{"formula": "tetragonal Bi2HfO4S", "sg": "P4/mmm", "xc": "HSE06", "calculated min. direct gap [eV]": 2.19}
{"formula": "tetragonal MgGa2Se4", "sg": "I-4", "xc": "HSE06", "calculated min. direct gap [eV]": 2.97, "lab value": "band gap = 2.96 eV (defect chalcopyrite-like, tetragonal, powder, 300 K, UV-Vis-NIR diffuse reflectance)"}
{"formula": "monoclinic NaGd(NH2)4", "sg": "C2/c", "xc": "HSE06", "calculated min. direct gap [eV]": 4.40}
{"formula": "rhombohedral SrCa8Sb6", "sg": "R-3", "xc": "HSE06", "calculated min. direct gap [eV]": 2.01, "calculated band gap with SOC [eV]": 1.47, "calculated minimum direct band gap with spin-orbit coupling [eV]": 1.95}
{"formula": "rhombohedral Sr3Lu(BO3)3", "sg": "R-3", "xc": "HSE06", "calculated min. direct gap [eV]": 6.61, "calculated band gap with SOC [eV]": 6.54}
{"formula": "monoclinic RbNbF5", "sg": "C2/c", "xc": "HSE06", "calculated min. direct gap [eV]": 2.30}
{"formula": "orthorhombic MnIn2Br4", "sg": "Fddd", "xc": "HSE06", "calculated min. direct gap [eV]": 3.39}
{"formula": "monoclinic RbNbO3", "sg": "C2/m", "xc": "HSE06", "calculated min. direct gap [eV]": 4.51, "calculated band gap with SOC [eV]": 4.45}
{"formula": "monoclinic RbTh2(PO4)3", "sg": "C2/c", "xc": "r2SCAN", "calculated min. direct gap [eV]": 5.32, "calculated band gap with SOC [eV]": 5.30}
{"formula": "beta-ReCl4", "xc": "r2SCAN+rVV10", "calculated min. direct gap [eV]": 1.39, "calculated band gap with SOC [eV]": 1.25}
{"formula": "monoclinic C10H11BrO", "sg": "P2_1", "xc": "r2SCAN+rVV10", "calculated min. direct gap [eV]": 4.54}
{"formula": "BaLaIO6", "sg": "P312", "xc": "HSE06", "calculated min. direct gap [eV]": 3.89, "calculated band gap with SOC [eV]": 3.89, "calculated minimum direct band gap with spin-orbit coupling [eV]": 3.89}
{"formula": "K2Cd2TeO6", "sg": "C2/m", "xc": "HSE06", "calculated min. direct gap [eV]": 3.40, "calculated band gap with SOC [eV]": 3.36, "calculated minimum direct band gap with spin-orbit coupling [eV]": 3.40}
{"formula": "CsTbMgTe3", "sg": "Cmcm", "xc": "HSE06", "remark": "4f levels left out", "calculated min. direct gap [eV]": 2.47, "calculated band gap with SOC [eV]": 2.09, "calculated minimum direct band gap with spin-orbit coupling [eV]": 2.21}
{"formula": "monoclinic Ag2VO2(PO4)", "sg": "C2/m", "xc": "HSE06", "calculated min. direct gap [eV]": 3.29}
{"formula": "triclinic Gd2Ge2O7", "sg": "P1", "xc": "HSE06", "calculated min. direct gap [eV]": 5.21}
{"formula": "monoclinic RbCrP2SeS6", "sg": "C2", "xc": "HSE06", "calculated min. direct gap [eV]": 3.10}
{"formula": "Sr2NBr", "sg": "R-3m", "xc": "HSE06", "calculated min. direct gap [eV]": 2.94}
{"formula": "monoclinic TiO(SeO3)", "sg": "C2/c", "xc": "HSE06", "calculated min. direct gap [eV]": 3.82}
{"formula": "K2CaMgP2", "sg": "Ibam", "xc": "HSE06", "calculated min. direct gap [eV]": 2.59, "calculated band gap with SOC [eV]": 2.31}
{"formula": "monoclinic NaLi3Pa2S6", "sg": "C2/m", "xc": "HSE06", "calculated min. direct gap [eV]": 1.54}
{"formula": "SrY2Se4", "sg": "Cmcm", "xc": "r2SCAN+rVV10", "calculated min. direct gap [eV]": 1.71}
{"formula": "triclinic Y7FeBr12", "sg": "P-1", "xc": "r2SCAN+rVV10", "calculated min. direct gap [eV]": 0.21}
{"formula": "CsYTe4", "sg": "P4/nbm", "xc": "HSE06", "calculated min. direct gap [eV]": 1.48, "calculated band gap with SOC [eV]": 0.65, "calculated minimum direct band gap with spin-orbit coupling [eV]": 1.42}